Calculated properties

fluorite CdF2 (Fm-3m) was studied in PET-OMAD-S (machine-learned potential), where its compression modulus equals 106 GPa. Experimentally, it has a bulk modulus of 100.56 GPa (fluorite, 295 K, isothermal, ultrasonic pulse). Within DFT (PBEsol), TiSiC2 (P3m1) (-1% strain applied along the [0001] axis) is found to have a lowest optical phonon frequency at Γ (imaginary shown as negative) of 203.9 cm-1. NiMn2(BO3)2 (Pnn2) was studied in r2SCAN+U, where its ΔHf equals -2.2 eV per atom. Within DFT (r2SCAN), AgInTe (P4/nmm) is found to have a ΔHf of -0.1 eV per atom. Within PBEsol on HSE06 bands with spin–orbit coupling, AlBNP (P3m1) (-0.5% uniaxial strain along [11-20]) is found to have a direction-averaged μe at 300 K of 356.4 cm² V⁻¹ s⁻¹, an electron mobility μe in the loading direction at T = 300 K of 290.5 cm² V⁻¹ s⁻¹, a mean transverse electron mobility (⊥ to the loading axis, 300 K) of 389.4 cm² V⁻¹ s⁻¹, a 300 K hole mobility μp, avg. over crystal directions of 226.1 cm² V⁻¹ s⁻¹, a longitudinal hole mobility μh (along the stress, T = 300 K) of 418.3 cm² V⁻¹ s⁻¹ and a mean hole mobility transverse to the applied stress at 300 K of 130.0 cm² V⁻¹ s⁻¹. Bi2O2Se (I4/mmm) ((001)-plane biaxial strain: +0.75%) was studied in DFT (PBEsol), where its lattice constant a equals 3.903 Å, its cell length c equals 12.08 Å, its density equals 9.546 g/cm3, its mean nearest-neighbour (NN) spacing equals 2.512 Å, its minimum first-shell distance around Bi equals 2.321 Å and its maximum first-shell Bi–neighbour separation r_max equals 2.321 Å. As measured, unstrained Bi2O2Se (I4/mmm) has a = 3.886, c = 12.207 Å (high-resolution X-ray diffraction). Na6Te5 (R-3m) (gap: HSE06, wavelength: 589, thickness: 500) was studied in DFT (r2SCAN), where its theoretical Kane parameter Ep for the transition across the lowest direct bandgap equals 0.05 eV. KSrPd2H4 (P4/mmm) was studied in PBEsol with the coupling to phonons, where its linear specific heat coefficient equals 3.94 mJ/(mol K²). Within LAK, ceria (CeO2) (Fm-3m) (uniaxial strain ∥ [111]: +2%, transverse dimensions constant) (remark: doubtful) is found to have a CBM effective mass of 3.78 m_e. PbSnO2 (Pmma) (gap: HSE06, wavelength: 808, thickness: 500) was studied in r2SCAN+rVV10 with independent particles and HSE06's gap, at long wavelengths, where its index of refraction n(λ → ∞) at the independent-particle level equals 2.57 and its Δn(ω→0) in the IPA equals 0.197. Within r2SCAN+U, BaSrVO4 (I4mm) is found to have a V/N of 14 Å³/atom. Within G0W0@r2SCAN, K2PtCl6-type Rb2HfCl6 (start: r²SCAN) is found to have a lowest direct r2SCAN+G0W0 bandgap of 7.07 eV and an energy of the minimum direct gap above Eg in r²SCAN-based G₀W₀ of 0.00 eV. antiperovskite MgCNi3 (-3.6% (001) biaxial strain, out-of-plane dimension fixed) was studied in PW91, where its theoretical band gap Eg equals 0.0 eV. Measurements on unstrained MgCNi3 (perovskite, Pm-3m) find a band gap of 0 eV (a metal, no gap). Within TPSS, YB6 (Pm-3m) is found to have a ΔHf of -0.4 eV per atom. SnSe containing 10^19.55 Na atoms/cm³, grown at 300 °C and anion richness 1 (0 = anion-poor, 1 = anion-rich) was studied in r2SCAN, where its log₁₀ of the hole density in cm⁻³ equals 19.61, its acceptor binding energy equals 0.00104 eV, its log₁₀ of the charge carried by compensating defects in e per cm³ equals 12.02 and its chemical-potential supersaturation equals -0.0982 eV. Within DFT (r2SCAN), NiAlSi (P4/nmm) is found to have a V/N of 14 Å³/atom.